Calculated properties

compound	space group	system	functional	result	expt.
Zn₂GeSiN₄	P2₁, no. 4	conduction electrons	r2SCAN+SOC	S (900 K, doping 1e+18 cm⁻³) -472 uV/K; S (900 K, doping 1e+19 cm⁻³) -277 uV/K; S (900 K, doping 1e+20 cm⁻³) -111 uV/K	-
Cs2TcP2	Ibam	-	r2SCAN+rVV10	occupation n_5p per Cs atom 5.9; Cs 5p-band center vs. EF (occupied states) -10.54 eV; occupation n_4d per Tc atom 6.2; Tc 4d-band center vs. EF (occupied states) -3.23 eV; occupation n_3p per P atom 3.9; P 3p-band center vs. EF (occupied states) -3.35 eV	-
R-3m Bi(0001) on P-3c1 Mg4Ta2O9(0001)	-	-	r2SCAN+rVV10	shortest distance across the interface 3.11 Å; interface dipole potential 0.218 eV	-
cesium mercury manganese bromide (Cs₃HgMn₂Br₉)	R3m, no. 160	-	r2SCAN+U+rVV10	occupation n_4p per Br atom 5.6; centre of gravity of the occupied Br 4p states with respect to the top of the valence band -1.83 eV	-
Mg-Au-Bi compound Mg₄Au₃Bi	R3̄m, no. 166	Pt substituting for Au (8-fold site), 8.33% Pt substitution	HISS	average DOS within approximately ±0.4 eV of the Fermi level 0.234 states/eV per atom	-
Ag-Au-Zn compound Ag₂Au₃Zn₆	Cmmm, no. 65	-	r²SCAN	density of states at the Fermi level 0.25 per eV per atom	-
bismuth tin oxide (Bi₁₂SnO₂₀)	I23, no. 197	Cl substituting for O, crystallographic site 8c, frac. coords. [0.19, 0.19, 0.19]	r2SCAN with HSE06 band edges	trap level Et − Ev (+1/-1) 3.06 eV	-
CeSi	Pnma	-	r²SCAN	net magnetic moment μ 0.7 Bohr magnetons per atom	saturation moment per atom 0.875 μB (orthorhombic FeB-type, single crystal)